Crystal  Symmetry  System  Theory  Remark  Result  measured
La2CoSb3  P63/mmc  -  r2SCAN+rVV10  the magnetic order is undecided  maximum atomic magnetic moment μ_max 0.43 μ_B; magnetic polarization J 0.02 T; spin polarization ratio at the Fermi energy (absolute value) 70 %; energy of the lowest non-ferromagnetic order relative to the ferromagnetic state 2 meV per magnetic atom  -
YMgIr₂Ga₂  P3̄m1  -  r²SCAN  -  reflectance at 450 nm 48 %; reflectance at 550 nm 54 %; reflectance at 633 nm 58 %; reflectance at 650 nm 59 %  -
MgBiAsO₄  Cm  -  GGA-PBEsol  -  cell volume per atom 14.1 Å^3/atom  -
HfW₃O₈  P3m1  temperature: 300  Boltzmann equation in PET-MAD, on a structure that the potential relaxed and DFT didn't  -  mean phonon thermal conductivity κ_ph at 300 K from the Peierls-Boltzmann equation with a learned interatomic potential 14.41 W/m-K; lattice thermal conductivity along the most conductive direction at 300 K from the Boltzmann transport equation with a machine-learned potential 15.97 W/m-K; lattice thermal conductivity along the least conductive direction at 300 K (BTE, machine-learned potential) 11.30 W/m-K; max-to-min anisotropy ratio of the phonon thermal conductivity at 300 K from BTE calculations with a machine-learned force field 1.41; κ_L,avg (300 K, isotopically pure, BTE, MLIP) 14.59 W/m-K; average phonon linewidth-to-frequency ratio at 300 K from the Boltzmann transport equation with a machine-learned interatomic potential 0.79 %  -
LaAgIn₂(010) slab  Cmcm  terminated by Ag over 2 In  r²SCAN  -  work function 4.16 eV  -
Ca₂Pt₄CuSi₃  P4̄m2  -  r²SCAN  -  absolute value of the nuclear quadrupole coupling constant of copper 2.81 MHz; highest NQR transition frequency for Cu 1.40 MHz  -
MgGa₂P₂  P6₃/mmc  -  r²SCAN  -  visible light transmission (VLT) through a 10 nm film 47 %; spectral extent of optical hyperbolicity 0.05 eV; average interband ε₂ between 800 and 2500 nm 0.14  -
In₂AlN₃  P3̄m1  (0001) biaxial strain, ε = +1.6%  r²SCAN  -  minimum optical phonon frequency ω_min at the Γ point (imaginary modes negative) 112.7 cm⁻¹; average κ_L at 300 K 4.797 W/m-K; in-plane (⊥ c) lattice thermal conductivity at 300 K 4.314 W/m-K; c-axis lattice thermal conductivity at 300 K 5.763 W/m-K; Tr(κ_L)/3 at 300 K with zero isotopic mass variance 4.799 W/m-K  -
TiNi6Cu  P4/mmm  -  r2SCAN + spin-orbit coupling  -  Ti orbital magnetic moment (spin quantization axis along c) -0.004 μ_B; Cu orbital magnetic moment (spin quantization axis along c) 0.005 μ_B; orbital moment of Ti for a-axis magnetisation -0.004 μ_B; orbital moment of Cu for a-axis magnetisation 0.003 μ_B  -
Sr₂MnHfS₅  Cmc2₁  -  r2SCAN shifted to the HSE06 gap  -  index of refraction along a at a wavelength of 589 nm 2.68; n_b(589 nm) 2.63; refractive index along the c axis at 589 nm 2.48  -
PtAu2CrO6  P21/c  -  r2SCAN+U  -  cell volume per atom 12.8 Å^3/atom  -
Al₈SiO₁₄  Pmc2₁  -  r²SCAN  -  mass density 2.99 g/cc; energy relative to competing phases 104 meV/atom; crystal binding energy relative to isolated atoms 6.35 eV atom⁻¹  -
LaNiGe  I4₁md  -  PET-OMat-S (machine-learned potential)  -  minimum optical phonon frequency ω_min at the Γ point (imaginary modes negative) 60.00 cm⁻¹  -
LiY₃Si₂O₈F₂  C2/c  -  r²SCAN  -  effective mass of holes in the c direction 3.1 m₀; m_h* normal to the bc plane 6.8 m₀; hole effective mass along [010] 28 m₀  -
Ga₈SnSi₇O₂₈  P1  -  r²SCAN  -  magnetic moment 0.00 μB per atom  -
RhPt₄Au₄  I4/mmm  -  PBEsol+DMFT  -  maximum PM-phase persistent d-shell moment 0.313 μ_B; largest instantaneous d-shell moment m_inst 1.281 μ_B; effective mass enhancement 1.115  -
Zn2SnGeN4  Pmn21  -  r2SCAN, with faces that PET-OMat relaxed and DFT didn't  -  formation energy of a 5 nm nanoparticle (slabs relaxed with an MLIP only) -0.064 eV atom⁻¹  -
Sc₄N₂S₃  C2/m  -  r²SCAN  -  C44 63.5 GPa; C55 38.9 GPa; C66 70.3 GPa; C15 -12.0 GPa; C25 -2.9 GPa; C35 -2.8 GPa  -
MnVBr₄  P2/m  -  r2SCAN+U+rVV10  -  V_zz at the Mn nucleus 0.27 ×10²¹ V/m²; asymmetry parameter of the electric field gradient at Mn 0.89; absolute value of the nuclear quadrupole coupling constant of manganese 2.12 MHz; highest NQR transition frequency for Mn 0.571 MHz; V_zz at the V nucleus 0.12 ×10²¹ V/m²; asymmetry parameter of the electric field gradient at V 0.60  -
Rb₂PbCl₆  P3̄m1  -  GGA-PBEsol  -  cell volume per atom 29.7 Å^3/atom  Rb2PbCl6 (Fm-3m): volume 29.63 Å³/atom (diffraction)
Sr₃IrIn  Pmmn  -  r²SCAN  -  C11 51.1 GPa; C12 17.5 GPa; C13 24.8 GPa; C22 33.0 GPa; C23 5.3 GPa; C33 40.5 GPa  -
a-Ge₃₈Se₃₆Sb₂₆  -  -  r2SCAN with HSE06's shift  a learned potential made the glass  refractive index (1550 nm) 4.469  -
LaNi2Si2N  P4/mmm  -  r²SCAN  -  N(E) within ~0.4 eV of E_F 0.383 states/eV per atom  -
Rb3BAs2  C2/c  (110) surface, 6.5 Å film  r²SCAN  -  surface ionization potential (IP) 2.70 eV  -